Calculated properties

r2SCAN+rVV10 gives Mn<sub>3</sub>Rb<sub>2</sub>Te<sub>4</sub> (Ibam, orthorhombic) a max. atomic moment of 4.30 μ_B, a spontaneous magnetization of 0.00 T and an energy by which FM order is favored over the best competing order of -223 meV per magnetic atom.

r²SCAN predicts that Heusler AlTiCo<sub>2</sub> (Fm-3m, cubic) has a max. atomic moment of 1.11 μ_B, a spontaneous magnetization of 0.00 T, a modulus of the electron spin polarization P(E<sub>F</sub>) of 0.0 % and an energy by which FM order is favored over the best competing order of -23 meV per magnetic atom. As measured, it has an ordered moment of 0.35 μB (for Co) and a saturation moment per atom of 0.175 μB (L2_1).

r²SCAN gives Al<sub>3</sub>Ga<sub>2</sub>HgBa<sub>3</sub> (P-62m, hexagonal) a max. atomic moment of 0.07 μ_B, a spontaneous magnetization of 0.00 T, a modulus of the electron spin polarization P(E<sub>F</sub>) of 2 % and an energy by which FM order is favored over the best competing order of 9 meV per magnetic atom.

PBE+U predicts that Tc<sub>2</sub>MnBa<sub>3</sub>O<sub>9</sub> (R-3m, rhombohedral) has a max. atomic moment of 2.79 μ_B and a spontaneous magnetization of 0.17 T.